First-principles data

At the r2SCAN+rVV10 level, C28H22N4 (No. 2) shows an electrons per atom (filled shells, C 2p) of 2.8, a band centre from the valence band top (filled shells, C 2p) of -5.52 eV, an electrons per atom (filled shells, H 1s) of 0.7, a band centre from the valence band top (filled shells, H 1s) of -6.34 eV, an electrons per atom (filled shells, N 2p) of 2.9 and a band centre from the valence band top (filled shells, N 2p) of -5.20 eV. According to r²SCAN, Nd2CuO4-type La2O4Pd has a mean Bader basin volume (La) of 18.0 Å³, a mean Bader basin volume (Pd) of 17.2 Å³ and a mean Bader basin volume (O) of 12.7 Å³. According to r²SCAN, an O vacancy complexed with Li incorporated on the Be sublattice in bromellite (BeO) (remark: Li_Be–v_O(-3) is lower with its parts further apart) has a metastable transition level above valence band (-2/-3) of 8.17 eV. At the r2SCAN+U level, CoO24P6Sb2V3 (No. 1) shows a sizes of spin moments (with spin-orbit coupling, Co) of 2.56 μB and a net spin moment (with spin-orbit coupling) of 8.00 μB per formula unit. According to r²SCAN, Au2Ba8PtRh (No. 10) has a states at the Fermi level per eV per atom of its element (Ba 5d) of 0.47, a states at the Fermi level per eV per atom of its element (Rh 4d) of 0.12, a states at the Fermi level per eV per atom of its element (Pt 5d) of 0.046 and a states at the Fermi level per eV per atom of its element (Au 5d) of 0.015. At the HSE level, F incorporated on the Se sublattice in wurtzite SeZn shows a transition level above valence band (+1/-1) of 2.06 eV and a transition level below conduction band (+1/-1) of 0.39 eV. At the r²SCAN level, EuY2Cu2Al7 (R-3m) shows a field gradient Vzz (Eu) of 6.06 ×10²¹ V/m², a field gradient's asymmetry (Eu) of 0.02, a quadrupole coupling size (Eu) of 132 MHz, a highest NQR line (Eu) of 39.7 MHz, a field gradient Vzz (Y) of 1.43 ×10²¹ V/m² and a field gradient's asymmetry (Y) of 0.07. According to HSE, Sn incorporated on the In sublattice complexed with Ge incorporated on the In sublattice in bixbyite In2O3 (No. 206) has a binding energy (positive if they attract) (Fermi level at the host's own trapped hole's level) of -0.42 eV, a binding energy (positive if they attract) (Fermi level at mid-gap) of -0.42 eV, a binding energy (positive if they attract) (Fermi level at the conduction band's bottom) of -0.42 eV and a binding energy (positive if they attract) (between neutral defects) of -0.42 eV. According to GGA-PBEsol, InAgSe2 (P2/m) has a density of states within about 0.2 eV of the Fermi level of 0.146 states/eV per atom, a shear modulus (Hill average) of 15.58 GPa, a Young's modulus (Hill average) of 42.57 GPa, a Poisson's ratio (Hill average) of 0.366, a longitudinal speed of sound in a polycrystal of 3.359 km/s and a transverse speed of sound in a polycrystal of 1.544 km/s. Measurements on InAgSe2 (tetragonal chalcopyrite, I-42d) find a longitudinal speed of sound of 3.296 km/s (ceramic, ultrasonic resonance interference) and a transverse speed of sound of 1.515 km/s (ceramic, ultrasonic resonance interference). At the r²SCAN level, the (110) surface of Rh3ZnGa2 (P4/mmm) shows a surface energy of 1.76 J/m². According to r²SCAN, WNi2 (Immm) has a resistivity times mean free path along worst axis of 16.7 ×10⁻¹⁶ Ω m². According to r2SCAN+U+rVV10, Mn2O6Ti (No. 12) has a net magnetic moment of 0.00 μB per atom. At the r²SCAN level, CuZn (No. 12) shows a field gradient Vzz (Cu) of 1.74 ×10²¹ V/m², a field gradient's asymmetry (Cu) of 0.20, a quadrupole coupling size (Cu) of 9.25 MHz, a highest NQR line (Cu) of 4.65 MHz, a field gradient Vzz (Zn) of -1.23 ×10²¹ V/m² and a field gradient's asymmetry (Zn) of 0.56. According to r²SCAN, Ti3Ni2Pd2As4 (Pm) has a resistivity times mean free path along worst axis of 169 ×10⁻¹⁶ Ω m². According to r²SCAN, Ge2LaNi3 (No. 194) has a reflectance (450 nm) of 48 %, a reflectance (550 nm) of 47 %, a reflectance (633 nm) of 51 % and a reflectance (650 nm) of 51 %. According to r²SCAN, the (110) surface plane of FeNi4Y (No. 65) (Ni-terminated, with FeNi beneath and, on the other side, YNi-terminated, with Ni beneath) has a mean surface energy of 2.01 J/m² and a mean tensile surface stress averaged over directions of 1.5 N/m.